| crystal | space group | functional | V/N [Å³/atom] | lab value |
|---|---|---|---|---|
| BaCaOS | P6_3mc, #186 | PBEsol+U+D4 | 25 | - |
| YSc5N6 | P-3m1, #164 | HSE12s+SOC | 12 | - |
| D023 MnPd3 | I4/mmm, #139 | r²SCAN | 15 | volume = 14.83 Å³/atom (diffraction) |
| ordered Ba0.5Ca0.5Fe2O4 | P-31m, #162 | r²SCAN+U | 14 | volume = 13.93 Å³/atom (diffraction) |
| ordered In0.5Ga0.5As | P3m1, #156 | PBEsol | 25 | - |
| TaZr2TiN2 | Amm2, #38 | SCAN | 14 | - |
| Ga5BP4Sb2 | P3m1, #156 | MS1 | 22 | - |
| LaY(BF4)6 | R-3, #148 | r²SCAN | 15 | - |